{"compound": "BiInTe3", "space_group": "R-3m", "method": "r²SCAN+rVV10", "volume [Å³/atom]": 33.2}
{"compound": "delta-WN", "space_group": "P-6m2", "method": "DFT-PBE", "volume [Å³/atom]": 10.3, "experimental value": "volume 10.23 Å³/atom (diffraction)"}